Ni7CuSb2 (C2/m) / r2SCAN meta-GGA / formation energy -0.04 eV per atom
calcium tin nitride (CaSn2N2) (P-3m1) / optB86b-vdW / formation energy -0.49 eV per atom
K3AsSe3 (P2_13) / r2SCAN, of the electrons alone, at long wavelengths / birefringence 0.000 / refractive index 1.963
cadmium zirconium oxide (CdZrO3) (R-3) / PET-OMAD-S (machine-learned potential) / volume 13.1 Å³ per atom
lutetium titanium nitride (LuTiN2) (P4/mmm) / LAK / computed band gap 0.00 eV
Rh2Sn intermetallic (Pnma) / r2SCAN meta-GGA / volume 15.8 Å³ per atom; vs observed: volume 15.94 Å³/atom (diffraction)
TiAlCu2 intermetallic (P4mm) / DFT-LDA / density of states within about 0.2 eV of the Fermi level 0.622 states/eV per atom / mean Fermi velocity 3.767 10⁵ m/s
dolomite-type BaB2TiO6 (R-3) / DFT (PBEsol) / volume 12.0 Å³ per atom; vs observed: volume 11.92 Å³/atom (diffraction)
Zr3CP (Cmcm) / r2SCAN meta-GGA / density 6.31 g/cm³ / energy above competing phases -37 meV/atom / cohesive energy 6.79 eV/atom / states at Fermi level 0.39 per eV per atom
Ag2GaBS4 (I-4) / HSE06 hybrid DFT / computed band gap 2.82 eV
HfNb2VO8 (Cmmm) / SevenNet-l3i5 (machine-learned potential) (remark: without LO-TO splitting) / highest zone-center phonon 729 cm⁻¹
GeP3 (R-3m), in the SnP3 lattice / r2SCAN meta-GGA / density of states within about 0.2 eV of the Fermi level 0.247 states/eV per atom
BaNi2 intermetallic (P2_1/m) / r2SCAN meta-GGA / largest atomic moment 0.50 μB / magnetisation 0.15 T / size of the spin polarisation at Fermi level 15 % / lead of parallel spins over the best other order 6 meV per magnetic atom
thallium lanthanum copper telluride (TlLa2CuTe4) (Cmcm) / r2SCAN+rVV10 / volume 33.7 Å³ per atom
half-Heusler TiNiSn / DFT (PBEsol) / bulk modulus 138 GPa; vs observed: bulk modulus 124.9 GPa
KBCN (Cc) / r2SCAN meta-GGA / volume 18.2 Å³ per atom